First-principles data

According to r2SCAN+SOC, tetragonal Cu5 Te1 Y1 [P4/mmm] has a V/N of 17 Å3/atom.
At the r2SCAN+rVV10 level, orthorhombic Bi2 Ho5 Pd1 [Pnma] shows an electronic density of states at the Fermi level N(E_F) of 0.54 per eV per atom.
At the DFT-r2SCAN level, L12 CoPt3 (+2% biaxial strain in the (110) plane) (remark: doubtful: the cells may be in different spin or electronic states, so their differences needn't come from the stated change) shows an avg. in-plane stress (+ = tension) of 7.947 GPa.
According to DFT-PBEsol, orthorhombic Co1 Ir1 Rh1 V1 [Pmmm] (+1.6% biaxial strain in the (001) plane) has a V/N of 13 Å3/atom.
According to HSE12, AgCd2InSe2S2 [Fmm2] (on the lattice of NaCd2InSe2S2) has a calculated band gap of 1.7 eV.
At the DFT-r2SCAN level, monoclinic Ag6 Se1 Te2 [C2/m] shows a wavelength of the dip in reflectivity of 480 nm and a reflectance at the dip minimum of 31 %.
At the DFT-r2SCAN level, a random alloy of ZnGaRhO4 [Fd-3m] shows an alloy formation energy relative to the end members of -10.4 meV/atom, an interaction parameter Ω of -0.145 eV per shared site, a crystal density of 6.71 g/cm^3 and an excess volume over the linear Vegard interpolation between end members of 0.0 %.
At the r2SCAN+U level, orthorhombic Mn1 O6 Sb1 V1 [Pbcn] (at 300 K) shows a phonon frequency below which 50% of the heat is carried of 78 cm⁻¹ and a phonon frequency below which 90% of the heat is carried of 201 cm⁻¹.
According to DFT-HSE06, Te vacancy in HgBeTe2 [I-42d] has a (0/+2) charge transition level above the VBM of 0.58 eV, a (0/+2) charge transition level below the CBM of 1.33 eV, a (-2/0) charge transition level above the VBM of 1.05 eV and a (-2/0) charge transition level below the CBM of 0.86 eV.
According to DFT-r2SCAN, BaMgAgGe2 [I-4m2] has a (ρλ)_max (worst transport axis) of 25.2 ×10⁻¹⁶ Ω m².
Experiment gives Ge1 Te1 (R3m) a thermal conductivity of 7 W/(m K) (300 K). Experiment gives Ge1 Te1 (rhombohedral, R3m) a thermal conductivity of 8 W/(m K) (300 K, total, p-type with high carrier concentration). At the r2SCAN+D4 level, orthorhombic Ge1 Te1 [Pnma] shows a BTE-calculated LTC along the a axis at room temperature using r2SCAN of 0.87 W/mK, a phonon thermal conductivity along b at room temperature from r²SCAN Boltzmann transport calculations of 5.97 W/mK, a κ_ph ∥ c (300 K, BTE, r2SCAN) of 2.20 W/mK, a four-phonon contribution to the total scattering rate of heat-carrying phonons at room temperature (BTE, r2SCAN) of 19.9 %, a Λ_50 at room temperature (phonon BTE, r2SCAN) of 20.4 nm and a lattice contribution to the thermal conductivity at room temperature (directional average, single isotope per element, r2SCAN + BTE) of 3.14 W/mK.
According to DFT-r2SCAN, Ba2Mg6Ag3 [P-62m] has a nearest-neighbour Mg–Ag distance of 2.81 Å and a nearest-neighbour Ba–Ag distance of 3.59 Å.
At the r2SCAN+U level, monoclinic Al1 O4 W1 [C2/m] shows a maximum polar-mode LO frequency ω_LO of 900 cm⁻¹.
According to DFT-r2SCAN, orthorhombic Ag1 Ga4 Pt1 Y2 [Amm2] has an Y 4d partial density of states at the Fermi level per eV per Y atom of 0.51, a Pt 5d partial density of states at the Fermi level per eV per Pt atom of 0.14, an Ag 4d partial density of states at the Fermi level per eV per Ag atom of 0.056, a Ga 4s partial density of states at the Fermi level per eV per Ga atom of 0.021 and a Ga 4p partial density of states at the Fermi level per eV per Ga atom of 0.17.
In the lab, Ru1 Ti1 (Pm-3m) shows a volume of 14.47 Å³/atom (diffraction). At the DFT-r2SCAN level, hexagonal Ru1 Ti1 [P-6m2] (no spin) shows a V/N of 15 Å3/atom.
According to DFT-r2SCAN, monoclinic O6 Sb1 Sc1 Sr2 [C2/m] (remark: without LO-TO splitting) has a highest phonon wavenumber at q = 0 (without LO–TO splitting) of 784 cm⁻¹.
At the DFT-r2SCAN level, tetragonal Ga2 Mg1 N4 Sn1 (110) [P-421c] (remark: may be polar) shows a surface formation energy of 1.9 J/m2.
At the r2SCAN with HSE06 band edges level, Ru on top of BeTe (001) (remark: this method failed a lab check: a barrier's change between two contacts on one III–V crystal; this method failed a lab check: a barrier's change between two nitrides or other such compounds on Si or Ge) shows an electron Schottky barrier of 2.04 eV and a hole Schottky barrier of 0.365 eV.
According to DFT-r2SCAN, orthorhombic Al10 Os2 Yb1 [Cmcm] has a stiffness coefficient c44 of 79.2 GPa, a stiffness coefficient c55 of 69.4 GPa and a stiffness coefficient c66 of 61.9 GPa.
According to DFT-HSE06, a random alloy of Cu2ZnSn0.125Ge0.875S4 [I-4] has an energy gap to the conduction band edge at the zone-boundary point k = (0.5, 0.5, 0) of 2.00 eV.
At the DFT-r2SCAN level, tetragonal In19 Mg1 [P4/mmm] shows a number of electrons in occupied 5s states per In atom of 1.3, an E_F-referenced center of mass of the occupied In 5s partial DOS of -4.54 eV, a number of electrons in occupied 5p states per In atom of 1.8 and an E_F-referenced center of mass of the occupied In 5p partial DOS of -3.61 eV.
According to DFT-PBEsol, monoclinic Li2 S6 Sc2 Si1 [Cc] has a calculated band gap of 2.5 eV.
According to r2SCAN with hybrid band edges, Lu0.8B0.2O1.5 on top of GaN (remark: a learned potential made the glass; this method failed a lab check: barrier for electrons) has an electron barrier height of 1.99 eV.
According to rev-vdW-DF2, trigonal Ga1 Hg1 I1 [P3m1] has a V/N of 33 Å3/atom.
At the DFT-r2SCAN level, C14 Laves phase TiFe2 (10-11) [P63/mmc] (top layer half a layer of Fe, then TiFe) shows a sphere-integrated magnetic moment of the topmost iron atoms of 2.91 μB and a sphere-integrated magnetic moment of the topmost titanium atoms of 1.45 μB.
According to DFT-r2SCAN, orthorhombic Si5 Sr3 [Cmcm] has a stiffness coefficient c11 of 89.5 GPa, a stiffness coefficient c12 of 26.0 GPa, a stiffness coefficient c13 of 23.5 GPa, a stiffness coefficient c22 of 80.4 GPa, a stiffness coefficient c23 of 23.4 GPa and a stiffness coefficient c33 of 110 GPa.
At the DFT-r2SCAN level, tetragonal Cu1 Pd4 [I4/mmm] shows an elastic shear modulus of 51 GPa.
At the r2SCAN+DMFT at 600 K with a fixed double counting level, rhombohedral Co4 Ga1 Sn3 [R3] shows a magnetic-ion share of the DMFT DOS at the gap edge where that share is smaller (0 if gapless or if a wide band sets the gap) of 0.00 % and a site-averaged persistent magnetic moment μ_Co in DMFT of 0.31 μB.
According to DFT-r2SCAN, LaNi2Al9 [P6/mmm] has a reflectivity for light of wavelength 450 nm of 62 %, a reflectivity for light of wavelength 550 nm of 66 %, a reflectivity for light of wavelength 633 nm of 64 % and a reflectivity for light of wavelength 650 nm of 64 %.
At the DFT-PBEsol level, Cu2HgSiSTe2Se [Cm] shows a lowest optical-branch frequency at the BZ center (negative for an imaginary mode) of 23.14 cm⁻¹.
At the r2SCAN+rVV10 level, triclinic Br8 Hg2 In1 Rb1 [P-1] shows a V/N of 33 Å3/atom.
At the DFT-PBEsol level, Ir substituting for Mn (next to 3 Al and 9 Mn) in gamma2-Mn5Al8 [R3m] (1 in 10) shows a DOS within ~0.4 eV of E_F of 0.636 states/eV per atom, a spin polarisation in the vicinity of the Fermi level of -8.78 %, a total magnetic moment per cell of 1.701 μB and a largest single-site spin moment (m_max) of 0.904 μB.